Compound; Space group; Case; Theory; Remark; Result; experiment
Au₆GaIn₂; P3̄m1; -; DFT (r2SCAN); -; "Bader partial charge averaged over Au sites -0.41 e; Bader partial charge averaged over In sites 0.83 e; Bader partial charge averaged over Ga sites 0.77 e"; -
CoF₁₂O₄S₂Sb₂; P1̄; -; r2SCAN+U+rVV10; -; "unsigned on-site spin magnetic moment (Co, w/ SOC) 2.64 μB; net spin moment with SOC 3.00 μB per formula unit"; -
InNbV₂; P4/mmm; -; DFT (r2SCAN); -; "4d-projected local density of states at the Fermi level per eV per niobium atom 0.51; 3d-projected local density of states at the Fermi level per eV per vanadium atom 0.49; 5s-projected local density of states at the Fermi level per eV per indium atom 0.031; 5p-projected local density of states at the Fermi level per eV per indium atom 0.13"; -
Ge₄IrRh (110) surface; I4₁/amd; 8.3 Å thick film; DFT (LDA); doubtful: it includes the strain energy of another functional's geometry; surface energy σ 1.37 J m-2; -
perovskite O₃TiY; Pnma; -; r2SCANh; -; calculated E_g 1.40 eV; band gap 0.6 eV (single crystal, 4 K, absorption onset)
NbOCl2; C2/m; -; r2SCAN+rVV10; -; "electric field gradient V_zz at Nb -19.2 ×10²¹ V/m²; electric field gradient asymmetry η at the niobium nucleus 0.11; absolute value of the nuclear quadrupole coupling constant of niobium 148 MHz; maximum niobium nuclear quadrupole resonance (NQR) frequency 24.7 MHz; electric field gradient V_zz at O -1.98 ×10²¹ V/m²; electric field gradient asymmetry η at the oxygen nucleus 0.20"; -
La2RuIn8; P4/mmm; -; DFT (r2SCAN); -; "absorptive part of the interband relative permittivity at 0.5 eV 58; absorptive part of the interband relative permittivity at 0.75 eV 44; absorptive part of the interband relative permittivity at 1 eV 42; absorptive part of the interband relative permittivity at 1.25 eV 41; absorptive part of the interband relative permittivity at 1.5 eV 35; absorptive part of the interband relative permittivity at 2 eV 22"; -
T2-Al₂C₂Mg; -; -; DFT (r2SCAN); -; bulk elastic modulus 143 GPa; -
MoTa₃W₄ (110) surface; P4/mmm; 6.8 Å thick film; EAM (force field); -; surface energy σ 2.24 J m-2; -
Y4OsCl4; C2/c; -; hybrid DFT (HSE06); -; "calculated min. direct gap 1.30 eV; calculated SOC-corrected band gap 1.18 eV; calculated smallest direct gap including spin–orbit coupling (SOC) 1.22 eV"; -
CuNbPdTi; P4mm; -; DFT (r2SCAN); -; "titanium 3d occupation number per atom 2.8; occupied Ti 3d band center relative to the Fermi level -1.98 eV; niobium 4d occupation number per atom 4.4; occupied Nb 4d band center relative to the Fermi level -2.22 eV; palladium 4d occupation number per atom 9.3; occupied Pd 4d band center relative to the Fermi level -3.78 eV"; -
CuS₃ScSr; P2₁/m; -; r2SCAN shifted to the HSE06 gap; -; "calculated excess of the optical onset over the energy gap 0.87 eV; absorption threshold for vertical transitions at α = 10 μm⁻¹ 3.12 eV; 589 nm absorption coefficient due to k-conserving transitions 0.61 per μm; ideal solar cell efficiency η (thickness L = 0.5 μm, direct absorption) 11.5 %"; -
AsPSnZn; Cc; -; r2SCAN with spin–orbit coupling; The undoped crystal's own electrons and holes change the coefficient by 10 μV/K or more up to 10¹⁸ per cm³ at 900 K, and the second set's often at heavier doping and lower temperature too. Those values hang on the gap, and on giving electrons and holes the same relaxation time. r2SCAN usually makes a gap too narrow. HSE06 gives these bands a gap of 1.14 eV; "intrinsic Seebeck coefficient at 600 K with DOS scattering -589 μV K⁻¹; intrinsic Seebeck coefficient at 900 K with DOS scattering -387 μV K⁻¹"; -
MgPt₃Sr₂Zn₄; P4̄m2; -; DFT (r2SCAN); -; mean atomic volume 20.0 Å^3/atom; -
BaCaFeN₂; C2/m; -; DFT (r2SCAN); -; "bandgap pressure coefficient α_P -3.8 meV/GPa; calculated derivative of the band gap with respect to ln V 0.21 eV; calculated hydrostatic deformation potential of the lowest direct gap (dE/d ln V) -0.35 eV; d ln μ/d ln V of the magnetic moment μ 0.36; hydrostatic bulk modulus 55.6 GPa"; -
xenotime terbium phosphate; -; -; DFT-PBEsol; -; bulk elastic modulus 150 GPa; -
CoRh₂Sn; I4/mmm; -; DFT (r2SCAN); -; "unsigned on-site spin magnetic moment (Rh, w/ SOC) 0.38 μB; unsigned on-site spin magnetic moment (Co, w/ SOC) 2.12 μB; net spin moment with SOC 2.74 μB per formula unit"; -
In₂S₅Sn; P1; -; PET-MAD-S 1.6 (machine-learned potential); without LO-TO splitting; top zone-centre optical mode 378 cm-1; -
ErGa₄Ni; Cmcm; -; DFT (r2SCAN); -; "absorptive part of the interband relative permittivity at 0.5 eV 68; absorptive part of the interband relative permittivity at 0.75 eV 55; absorptive part of the interband relative permittivity at 1 eV 37; absorptive part of the interband relative permittivity at 1.25 eV 34; absorptive part of the interband relative permittivity at 1.5 eV 33; absorptive part of the interband relative permittivity at 2 eV 28"; -
La(BF4)3; P63/m; -; DFT (r2SCAN); -; bulk elastic modulus 20 GPa; -
Ge₂O₆Ti; P4₂/mnm; temperature: 300, grain: 20; DFT (r2SCAN); -; lattice thermal conductivity along the c axis at 300 K (BTE, r2SCAN) 20.27 W m⁻¹ K⁻¹; -
BiMnPt₅; P4/mmm; -; DFT (r2SCAN); -; "absorptive part of the interband relative permittivity at 0.5 eV 72; absorptive part of the interband relative permittivity at 0.75 eV 56; absorptive part of the interband relative permittivity at 1 eV 48; absorptive part of the interband relative permittivity at 1.25 eV 50; absorptive part of the interband relative permittivity at 1.5 eV 45; absorptive part of the interband relative permittivity at 2 eV 29"; -
C₁₂H₁₃NO₃; P2₁; -; r2SCAN+rVV10; -; "electric field gradient V_zz at N -7.87 ×10²¹ V/m²; electric field gradient asymmetry η at the nitrogen nucleus 0.12; absolute value of the nuclear quadrupole coupling constant of nitrogen 3.89 MHz; maximum nitrogen nuclear quadrupole resonance (NQR) frequency 3.03 MHz"; -
magnesium metagermanate ilmenite; -; F_O center, in the growth limit that most favours this defect; r2SCAN with HSE06 band edges; further charges may be stable; formation energy for E_F in the middle of the band gap 0.38 eV; -